First-principles data

r²SCAN predicts that orthorhombic La4AgSiN (Cmcm) has an average volume per atom of 27.8 Å^3/atom.

r²SCAN predicts that hexagonal Ag2AlSn3Ge3 (silver aluminum tin germanide) (P63/mmc) has an average volume per atom of 22.7 Å^3/atom.

r²SCAN gives monoclinic K2SrHgF8 (potassium strontium mercury fluoride) (P2/m) an average volume per atom of 16.5 Å^3/atom.

r²SCAN gives rhombohedral MnSbS2 (R-3m) an average volume per atom of 21.4 Å^3/atom.

DFT-LDA predicts that GaSe (Fm-3m) has an average volume per atom of 19.5 Å^3/atom. In experiments on GaSe (P63/mmc), the volume is 24.13 Å³/atom (diffraction).

r2SCAN+rVV10 gives La7SnCl12 (R-3) an average volume per atom of 29.6 Å^3/atom.

r²SCAN predicts that orthorhombic Ca3CSe (Imm2) has an average volume per atom of 27.2 Å^3/atom.

HISS gives cubic Zr3InN (zirconium indium nitride) (Pm-3m) an average volume per atom of 18.1 Å^3/atom.

HSEsol predicts that α-alane (AlH3) has an average volume per atom of 8.0 Å^3/atom. Experimentally, AlH3 (Pnnm) has a volume of 9.52 Å³/atom (293 K, diffraction).

r2SCAN+rVV10 gives In2SbTe5 (P1) an average volume per atom of 35.5 Å^3/atom.

AM05 gives PdIn (Pm-3m) an average volume per atom of 17.0 Å^3/atom.

r2SCAN+U gives orthorhombic RbCe2Br7 (rubidium cerium bromide) (Cmmm) an average volume per atom of 39.9 Å^3/atom.

r²SCAN predicts that Sr2Pt3AgAl4 (P-4m2) has an average volume per atom of 20.2 Å^3/atom.

r²SCAN gives monoclinic Ba2NiH4 (barium nickel hydride) (C2/c) an average volume per atom of 17.7 Å^3/atom.

MACE-MPA-0 (machine-learned potential) gives orthorhombic yttrium indium oxide an average volume per atom of 13.4 Å^3/atom. Measurements on YInO3 (P63cm) find a volume of 13.86 Å³/atom (diffraction).

rVV10 gives rhombohedral Sc2S2Te (R3m) an average volume per atom of 24.0 Å^3/atom.